DFT results

formula & space group & case & experiment & method & orientation-averaged linear thermal expansion coefficient α_L(300 K) [×10⁻⁶ K⁻¹] & average Grüneisen parameter at 300 K & Cp (300 K) [J/(mol K)] & absolute entropy at 298.15 K [J/(mol K)] \\
\hline
ZrSc2Al9 & P-3m1, trigonal & - & - & PET-OMAD-S (machine-learned potential) & 14.74 & 1.757 & 274.9 & 293.8 \\
zinc-blende gallium(III) nitride (GaN) & - & under 3 GPa & GaN (P63mc) at ambient pressure: linear thermal expansion coefficient = 5.6 10⁻⁶/K, standard entropy = 36.4 J/(mol K) (at 298 K, by low-temperature heat-capacity calorimetry); GaN (wurtzite, P63mc) at ambient pressure: heat capacity = 35.3 J/(mol K) (300 K) & DFT-PBEsol & 3.454 & 0.801 & 35.18 & 32.46 \\
zircon-type yttrium arsenate (YAsO4) & - & - & heat capacity = 120.75 J/(mol K) (single crystal, 298.15 K) & DFT-PBEsol & 3.940 & 0.669 & 111.60 & 114.78 \\
wurtzite boron arsenide (BAs) & P6_3mc, hexagonal & - & BAs (F-43m): heat capacity = 32.382 J/(mol K) (298.15 K), standard entropy = 31.5 J/(mol K) (298 K); BAs (cubic, F-43m): linear thermal expansion coefficient = 4.2 10⁻⁶/K, Grüneisen parameter = 0.82 & DFT-r2SCAN & 3.840 & 0.795 & 34.14 & 30.92 \\
CsCl-type PdAl & - & - & - & DFT-PBEsol & 13.25 & 2.493 & 48.00 & 65.04 \\
chalcopyrite magnesium silicon phosphide (MgSiP2) & I-42d, tetragonal & - & - & PET-OMAD-S (machine-learned potential) & 3.907 & 0.506 & 83.68 & 91.96 \\
Co2AlSi3 & Pn-3m, cubic & - & - & DFT-PBEsol & 8.613 & 1.620 & 132.36 & 130.74 \\
Ti4IrRh3Sb4 & P-43m, cubic & - & - & DFT-r2SCAN & 6.939 & 1.642 & 281.4 & 365.3 \\